DFT results

| compound | symmetry | system | theory | remark | result | experimental value |
|---|---|---|---|---|---|---|
| SrCaZnP2 | Cmc2_1 | - | r2SCAN + SOC | The undoped crystal's own electrons and holes change the coefficient by 10 μV/K or more up to 10¹⁸ per cm³ at 600 K and up to 10¹⁹ at 900 K, and the second set's often at heavier doping and lower temperature too. Those values hang on the gap, and on giving electrons and holes the same relaxation time. r2SCAN usually makes a gap too narrow. HSE06 gives these bands a gap of 0.99 eV | σ/τ at zero doping and T = 300 K 2e-05 ×10¹⁸ per Ω m s; σ/τ at zero doping and T = 600 K 0.017 ×10¹⁸ per Ω m s; σ/τ at zero doping and T = 900 K 0.20 ×10¹⁸ per Ω m s | - |
| MgZnSi2As4 | I-4 | (001) surface, top layer a half layer of MgSi, then 2 As, from the bulk band edges | HSE06 hybrid DFT | - | surface electron affinity χ 2.9 eV | - |
| amorphous Hf56Al37Si7 oxide | - | - | r2SCAN+rVV10 | a learned potential made the glass | mass per unit volume 7.157 g cm⁻³; Young's modulus (Y) 147 GPa; average cation coordination 5.64; mean bond distance 1.995 Å; ΔEf -3.49 eV per atom | - |
| SrCa2O3 | P-3m1 | - | DFT-LDA | - | E_f -3.5 eV per atom | - |
| NiSn6Bi | C2/m | - | r2SCAN meta-GGA | - | Ni 3d partial density of states at the Fermi level per eV per Ni atom 0.33; Sn 5s partial density of states at the Fermi level per eV per Sn atom 0.063; Sn 5p partial density of states at the Fermi level per eV per Sn atom 0.38; Bi 6s partial density of states at the Fermi level per eV per Bi atom 0.053; Bi 6p partial density of states at the Fermi level per eV per Bi atom 0.20 | - |
| C15H6CuN7S | Pmn2_1 | - | r2SCAN+rVV10 | - | shear modulus 7.9 GPa; Young's modulus (Y) 20.6 GPa; Poisson coefficient 0.30; crystal density 1.74 g cm⁻³; bulk modulus of elasticity 16.1 GPa; AU 1.9 | - |
| HfPd4In3 | I4/mmm | - | r2SCAN meta-GGA | - | mean net atomic charge of Hf from Bader analysis 1.76 e; mean net atomic charge of Pd from Bader analysis -0.82 e; mean net atomic charge of In from Bader analysis 0.51 e | - |
| orthorhombic arsenic pentoxide | - | carbon on the oxygen site, 4a site at (0.21, 0.22, 0.25) | r2SCAN with HSE06 band edges | further charges may be stable | no-phonon line energy for hole trapping by the defect in charge state -2 2.96 eV; Franck–Condon shift for hole capture at charge -2 0.82 eV; avg. phonon energy (h⁺ capture at q = -2) 62 meV; lower limit of the Huang-Rhys parameter for hole capture at q = -2 13.3; classical energy barrier for hole capture by multiphonon emission at charge -2 1.39 eV; free-to-bound emission peak (radiative hole capture, initial q = -2) 2.13 eV | - |
| InAl4Sb5 | I-4 | - | r2SCAN meta-GGA | - | static dielectric constant κ 12 | - |
| NdOs2B2 | Fddd | - | r2SCAN meta-GGA | - | unscreened plasma energy of the conduction electrons 2.86 eV; smallest eigenvalue of the unscreened plasma frequency tensor 1.96 eV; energy of the lowest plasmon mode 17.50 eV; total solar absorptance of an opaque surface 49 %; visible light transmittance of a 10 nm film 22 %; energy width ΔE of the hyperbolic window 0.00 eV | - |
| Rb2Mg2S3 | C2/m | - | r2SCAN+rVV10 | - | distance to the convex hull 12 meV/atom; crystal binding energy relative to isolated atoms 3.64 eV per atom; crystal density 2.76 g cm⁻³ | - |
| NaNp2Cl8 | C2/m | - | r2SCAN+U | - | mean net atomic charge of Na from Bader analysis 0.90 e; mean net atomic charge of Np from Bader analysis 2.27 e; mean net atomic charge of Cl from Bader analysis -0.68 e | - |
| wolframite-type gallium niobate | - | - | DFT (PBEsol) | - | static dielectric constant κ 26 | - |
| SnGeSi2C2 | Pmm2 | superlattice with 2/2 periodicity | DFT (PBEsol) | - | average DOS within approximately ±0.4 eV of the Fermi level 0.252 states/eV per atom | - |
| LiTlHfF6 | P-31c | - | r2SCAN meta-GGA | - | ab-plane effective electron mass 0.87 m₀; electron mass parallel to the c-axis 1.4 m₀ | - |
| MgRuZn3 | P2/m | - | r2SCAN meta-GGA | - | magnetization M 0.0 μB per atom | - |
| Cu2As2O7 | C2/c | - | HSE06 hybrid DFT | - | calculated direct band gap 4.24 eV | - |
| CoTe6O13 | P-1 | - | r2SCAN+U | - | highest phonon frequency ω_max 788 cm^-1; ωLO,max at Γ 785 cm^-1; phonon band center 324 cm^-1; Debye characteristic temperature from the first moment of the phonon spectrum 622 K; widest phononic band gap 43 cm^-1; zero-point energy 60.3 meV/atom | - |
| SrNi2F8 | C2 | - | r2SCAN+U | - | 11 component of the elastic stiffness tensor in Voigt notation 93.8 GPa; 12 component of the elastic stiffness tensor in Voigt notation 18.4 GPa; 13 component of the elastic stiffness tensor in Voigt notation 39.8 GPa; 22 component of the elastic stiffness tensor in Voigt notation 76.1 GPa; 23 component of the elastic stiffness tensor in Voigt notation 36.7 GPa; 33 component of the elastic stiffness tensor in Voigt notation 79.7 GPa | - |
| CdSnSbAs | I2_12_12_1 | for T = 300 K | r2SCAN+rVV10 | - | lattice thermal conductivity κL in the a direction 4.6 W/m-K; lattice thermal conductivity along the b axis 4.9 W/m-K; lattice thermal conductivity κl in the c direction 4.3 W/m-K | - |
| Y7Pt2Se2 | Imm2 | - | r2SCAN meta-GGA | - | L* 72; redness (a*) 2; b* 12; CIE 1976 a,b chroma 12 | - |
| TiMo3 | Immm | - | r2SCAN meta-GGA | - | magnetization M 0.0 μB per atom | - |
| CsPuTeO6 | Imma | - | r2SCAN meta-GGA | - | me*[010] 1.1 m₀; electron mass parallel to the c-axis 20 m₀; electron effective mass along a 43 m₀ | - |
| Ni8Pd2Cu | P-1 | - | r2SCAN meta-GGA | - | mean atomic volume 11 A^3/atom | - |
| SrH4O2Br2 | C2/m | - | HSE06 hybrid DFT | - | Hill shear modulus 2.40 GPa; Young's modulus E in the Hill approximation 6.66 GPa; polycrystalline Poisson's ratio ν (Hill average) 0.385; polycrystalline longitudinal elastic wave velocity vl 2.308 km s⁻¹; aggregate shear-wave velocity VS 0.999 km s⁻¹; elastic-constant Debye temperature TD 120.4 K | - |
| AuSn2In | P4/mmm | - | r2SCAN meta-GGA | - | crystal density 9.515 g cm⁻³; mean nearest-neighbour distance 3.202 Å; lattice parameter a 4.686 Å; c 4.365 Å; avg. NN distance at the Sn site (12 neighbors) 3.239 Å | - |
| diindium pentatelluride | I4/m | for T = 300 K | r2SCAN+rVV10 | - | lattice contribution to the thermal conductivity 2.5 W/m-K; isotopically pure κph 2.5 W/m-K; phonon thermal conductivity for a grain size of 100 nm 1.6 W/m-K; phonon thermal diffusivity 2.1 mm²/s; CV 1.17 MJ/(m³ K); heat-capacity-weighted anharmonic phonon linewidth as a percentage of frequency 1.7 | In2Te5 (C2/c): thermal conductivity = 0.411 W/(m K) (along c, 300 K, less the electrons' part, PPMS two-probe thermal transport) |
| LaIrCuAl5 | Imm2 | - | r2SCAN meta-GGA | - | 44 component of the elastic stiffness tensor in Voigt notation 54.4 GPa; 55 component of the elastic stiffness tensor in Voigt notation 59.9 GPa; 66 component of the elastic stiffness tensor in Voigt notation 77.8 GPa | - |
| Sc4ZnIn3 | P4/mmm | - | r2SCAN meta-GGA | - | 11 component of the elastic stiffness tensor in Voigt notation 98.5 GPa; 12 component of the elastic stiffness tensor in Voigt notation 58.8 GPa; 13 component of the elastic stiffness tensor in Voigt notation 65.3 GPa; 33 component of the elastic stiffness tensor in Voigt notation 89.9 GPa; 44 component of the elastic stiffness tensor in Voigt notation 67.2 GPa; 66 component of the elastic stiffness tensor in Voigt notation 62.5 GPa | - |
| Ba2CuN2 | I4/mmm | (100) surface, 8.0 Å slab | DFT (PBEsol) | - | work function 1.9 eV | - |
| IrAl3 | Pnma | - | HSE06 hybrid DFT | - | average DOS within approximately ±0.4 eV of the Fermi level 0.193 states/eV per atom | - |
| TaCo | Pm-3m | - | HSE06 hybrid DFT | not the ground state | average DOS within approximately ±0.2 eV of the Fermi level 0.193 states/eV per atom; spin polarization near the Fermi level 28.72 %; largest local magnetic moment (spin contribution) 1.888 μ_B | - |